Simulation summary

1. C54-TiSi<sub>2</sub>, +0.75% strain applied along the [010] axis: GGA-PBEsol distance from Ti to its farthest first-shell neighbor 2.771 Å, average strain perpendicular to the loading direction -0.044 %
2. GaAs doped to 10^17.3 cm⁻³ with magnesium, grown at 1000 °C in 10^−4 bar of hydrogen with the anion chemical potential a fraction 0.37 of the way from the anion-poor to the anion-rich limit, and subsequently annealed at 600 °C: VASP (PBEsol) (remark: in holes, at the solubility limit) log₁₀(doping limit/cm⁻³) 19.90
3. SnSi2 (P3m1): PET-OMAD-S (machine-learned potential) modulus of rigidity (Hill average) 32.91 GPa, Young's modulus (Voigt–Reuss–Hill average) 84.43 GPa, second-order elastic constant C<sub>11</sub> 113.5 GPa, second-order elastic constant C<sub>12</sub> 42.95 GPa, second-order elastic constant C<sub>13</sub> 35.98 GPa, second-order elastic constant C<sub>33</sub> 126.3 GPa
4. GaAs (dopant: Zn, doping density: 10^19.15/cm³, growth: 850 °C at anion share 0.55): our DFT code (r2SCAN) log₁₀ of the free-hole density n<sub>h</sub> in cm⁻³ 19.15, acceptor level measured from the valence-band edge 0.0222 eV, supersaturation Δμ -0.774 eV
5. rhombohedral GeSb<sub>2</sub>Se<sub>2</sub>Te<sub>2</sub> (R3m), 2D form, 1-layer slab: LDA cleavage energy E<sub>cl</sub> 0.4 J/m²
6. rhombohedral ThNF (R-3m): HSE heat of formation -3.0 eV atom⁻¹
7. tetragonal Mn<sub>2</sub>IrPt (I4/mmm): r²SCAN ρ<sub>calc</sub> 14.60 g/cc, ΔE vs. competing phases 53 meV per atom, E<sub>coh</sub> 5.38 eV atom⁻¹, N(E<sub>F</sub>) 0.89 per eV per atom
8. cubic Co<sub>3</sub>Si (Fm-3m), double counting: fixed, kelvin: 600: PBEsol+DMFT at 600 K with a fixed double counting, paramagnetic charge gap of the paramagnetic DMFT solution 0.0 eV, largest screened local moment along one axis from paramagnetic DMFT 1.6 μB, max. local √⟨m_z²⟩ (DMFT) 1.86 μB; vs experiment: Co3Si (phase not stated): band gap = 0 eV (metallic, no gap)
9. tetragonal ordered Cd<sub>0.5</sub>Zn<sub>0.5</sub>Te (P-4m2): PBEsol0 calculated VBM–CBM gap 2.3 eV
10. cubic LaAg (Pm-3m): GGA-PBEsol average volume per atom 26 Å3/atom; vs experiment: volume = 26.58 Å³/atom (diffraction)
11. Mn2Be (I4/mcm): r²SCAN ρ<sub>calc</sub> 5.63 g/cc, ΔE vs. competing phases 63 meV per atom, E<sub>coh</sub> 3.48 eV atom⁻¹, N(E<sub>F</sub>) 0.34 per eV per atom
12. hexagonal perovskite Ba<sub>5</sub>Nb<sub>4</sub>O<sub>15</sub>: r²SCAN magnetic moment per atom 0.0 μB/atom
13. monoclinic ReOBr<sub>2</sub> (C2/m): optB86b-vdW heat of formation -0.7 eV atom⁻¹
14. 1T-TaS<sub>2</sub>, 2D form, 1-layer slab: r2SCAN+D3(BJ) cleavage energy E<sub>cl</sub> 0.5 J/m²
15. CuAu-ordered GaAlAs2 (P-4m2): GGA-PBE (remark: doubtful: the result may have an error that comes from the set-up or the analysis) lowest zone-center optical phonon frequency (negative if imaginary) 107.7 cm^-1
16. calcite CaCO<sub>3</sub>, pressurized to 5 GPa: PET-OMat-S (machine-learned potential) average volume per atom 12 Å3/atom; vs experiment: CaCO3 (R-3c) at ambient pressure: volume = 12.25 Å³/atom (295 K, diffraction)
17. hexagonal CaGaSn (P6<sub>3</sub>/mmc): r²SCAN average volume per atom 26 Å3/atom
18. LiCdInS2 (R3m): GGA-PBEsol average volume per atom 21 Å3/atom
19. rock-salt HfN (Fm-3m): r²SCAN optical transmission window width above the lowest-energy plasmon 0.13 eV, spectral width of the hyperbolic region 0.00 eV, chroma in the L*a*b* color space 5, L* 97, redness (a*) -1, CIELAB b* 5
20. hexagonal Ag<sub>3</sub>Cu<sub>3</sub>Sn<sub>2</sub> (P-6m2): GGA-PBEsol second-order elastic constant C<sub>33</sub> 169.7 GPa, second-order elastic constant C<sub>44</sub> 43.85 GPa, ν<sub>VRH</sub> 0.358, polycrystalline longitudinal sound velocity 4.043 km s⁻¹, isotropic aggregate V<sub>S</sub> 1.899 km s⁻¹, Debye temperature from elastic constants 251.8 K
21. tetragonal ordered Sn<sub>0.5</sub>Ge<sub>0.25</sub>Si<sub>0.25</sub> (P-4m2): GGA-PBEsol second-order elastic constant C<sub>44</sub> 41.04 GPa, ν<sub>VRH</sub> 0.254, empirically estimated Vickers hardness 4.965 GPa, polycrystalline longitudinal sound velocity 4.444 km s⁻¹, isotropic aggregate V<sub>S</sub> 2.552 km s⁻¹, Debye temperature from elastic constants 278.6 K
22. triclinic La<sub>2</sub>Zr<sub>3</sub>O<sub>9</sub> (P-1): r²SCAN ΔE vs. competing phases 30 meV per atom
23. monoclinic CuAsTe (P2<sub>1</sub>/c): rev-vdW-DF2 magnetic moment per atom 0.0 μB/atom
24. monoclinic Sr<sub>2</sub>LaTaAs<sub>4</sub> (C2/m): revPBE calculated VBM–CBM gap 0.0 eV
25. TaW2 (I4/mmm): PET-OMAD-S (machine-learned potential) heat of formation -0.1 eV atom⁻¹
26. Ba2SrCl6 (P-62m): r2SCAN+rVV10 ΔE vs. competing phases -4 meV per atom
27. trigonal ordered WS<sub>0.75</sub>Se<sub>1.25</sub> (P3m1), P3m1 chemical order, 25% hetero-pairs: PBE+D3(BJ) E<sub>rel</sub> (reference: P3m1 ordering, 30% unlike pairs) 3.297 meV per atom
28. B2 RuZr (Pm-3m): GGA-PBE average volume per atom 18 Å3/atom; vs experiment: volume = 17.21 Å³/atom (diffraction)
29. trigonal Co<sub>2</sub>Ni<sub>2</sub>H (P-3m1): r²SCAN maximum local moment m<sub>max</sub> 1.71 μB, saturation magnetization 1.29 T, magnitude of the spin polarization at the Fermi level 69 %, energy change from FM to the most stable non-FM ordering 15.7 meV per magnetic atom
30. Na3W2O7 (I4/mmm): r2SCAN+U ρ<sub>calc</sub> 6.19 g/cc, ΔE vs. competing phases 100 meV per atom, N(E<sub>F</sub>) 0.10 per eV per atom
31. orthorhombic RbGaCl<sub>4</sub> (Pnma): HSE calculated VBM–CBM gap 6.1 eV
32. orthorhombic URhC<sub>2</sub> (Pmmn): r²SCAN heat of formation -0.2 eV atom⁻¹